hexagonal Ca2CuZn2P3 (space group P63/mmc, No. 194), temp. 300 K by r2SCAN meta-GGA → median free path (heat carriers) 39 nm, median speed (heat carriers) 3.1 km/s, median lifetime (heat carriers) 12 ps
orthorhombic CaIrIn4 (space group Pmma, No. 51) by r2SCAN + SOC (remark: The undoped crystal's own electrons and holes change the coefficient by 10 μV/K or more up to 10²¹ per cm³ at 300 K, up to 10²¹ at 600 K and up to 10²¹ at 900 K, and the second set's often at heavier doping and lower temperature too. Those values, of which some even have their sign reversed, hang on the overlap, and on giving electrons and holes the same relaxation time. HSE06 gives these bands no gap) → undoped Seebeck coefficient (300 K) 0 μV/K, undoped Seebeck coefficient (600 K) 2 μV/K, undoped Seebeck coefficient (900 K) 3 μV/K
NH4CdCl3-type SrHfSe3 by DD-RSH-CAM with spin-orbit coupling → computed excess of the least direct gap over the band gap by DD-RSH-CAM 0.00 eV
Pd8CuSi2 (space group Immm) by r2SCAN meta-GGA → unscreened plasma energy of free electrons 4.26 eV, least unscreened plasma energy over polarisations 4.05 eV, plasmonic quality −ε1/ε2 at 633 nm 0.45, sunlight absorbed by an opaque piece 35 %, daylight through a 10 nm film 25 %, width of hyperbolic range 0.00 eV
vertical HfSeS/zirconium disulfide heterostructure of monolayers by r2SCAN+rVV10 with HSE06 band edges → electron barrier from the lower sheet into the upper 0.278 eV
tetragonal SrSe2 (space group I4/mcm, No. 140) by HSE06 + SOC → undoped conductivity over relaxation time (a, 900 K) 0.0019 ×10¹⁸ per Ω m s, undoped conductivity over relaxation time (c, 900 K) 0.00027 ×10¹⁸ per Ω m s
tetragonal Mg2HgZnS4 (space group I-42m, No. 121), V_Hg, under the most favorable growth conditions for the defect by r2SCAN with HSE06 band edges → formation energy with Fermi level in mid gap 2.14 eV
monoclinic PdCu3Al2 (space group C2/m, No. 12) by r2SCAN meta-GGA → unscreened plasma energy of free electrons 6.71 eV, least unscreened plasma energy over polarisations 5.96 eV, lowest plasmon 16.91 eV, plasmonic quality −ε1/ε2 at 633 nm 0.91, sunlight absorbed by an opaque piece 28 %, daylight through a 10 nm film 38 %
monoclinic Bi7O5F11 (space group C2, No. 5), structure from r2SCAN relaxation by CAM-B3LYP → computed band gap 8.25 eV [measured: band gap 4.05 eV (UV-vis diffuse reflectance)]
triclinic Li(CF4)3(PF6) (space group P-1, No. 2) by r2SCAN+rVV10 → magnetic moment 0.00 μB/atom
ZrNiGe half-Heusler by r2SCAN meta-GGA → bulk modulus 150 GPa
tetragonal Sr2Au3ZnSb4 (space group P-4m2, No. 115) by r2SCAN+rVV10 → electrons per atom (filled shells, Sb 5p) 4.0, band centre from the Fermi level (filled shells, Sb 5p) -3.59 eV
In6Ti2O13 (space group R-3), (11-23) surface by r2SCAN meta-GGA → surface ionization energy 6.45 eV
TaGe9 (space group I-4) by r2SCAN meta-GGA → formation energy 0.29 eV/atom
tetragonal NiIr2Pt (space group I-4m2, No. 119) by r2SCAN meta-GGA → mean interband ε2 from 800 to 2500 nm 86
tetragonal Sc2Rh5P2 (space group P4/mmm, No. 123) by r2SCAN meta-GGA → mean Bader basin volume (Sc) 10.2 Å³, mean Bader basin volume (Rh) 17.2 Å³, mean Bader basin volume (P) 13.6 Å³
orthorhombic BaZnHgGa2 (space group Imm2, No. 44) by PET-OMAD-S (machine-learned potential) → formation energy -0.38 eV/atom
rhombohedral In2TeSe (space group R3m, No. 160) by r2SCAN meta-GGA → formation energy -0.44 eV/atom
NdGa3(BO3)4 (space group R32), Si on B's site, site 9e at 0.44 0 0.5 by HSE06 hybrid DFT (remark: 4f levels left out) → transition level above valence band (+1/-1) 4.95 eV, transition level below conduction band (+1/-1) 1.69 eV
hexagonal La3MnGaS7 (space group P63, No. 173) by r2SCAN meta-GGA → volume 23.1 Å³/atom [measured: volume 22.68 Å³/atom (diffraction)]
Hg2GeTe4 (space group I-42m) by HSE06 hybrid DFT → computed band gap 1.17 eV [measured: Hg2GeTe4 (I-4): band gap 0.4 eV (polycrystal, Goldsmid-Sharp estimate from the measured Seebeck maximum)]
monoclinic MgZn2(AsO4)2 (space group P21/c, No. 14), temp. 600 K by r2SCAN meta-GGA → cubic forces at classical thermal displacements percent of harmonic 22, four phonon percent of heat carrying phonons scattering 25, tunnelling percent of conductivity 43
cubic Hf4Pd5Sn4 (space group P-43m, No. 215) by r2SCAN meta-GGA → formation energy -0.70 eV/atom
tetragonal Y5Si4 (space group P41212, No. 92) by r2SCAN meta-GGA → states at the Fermi level 0.79 per eV per atom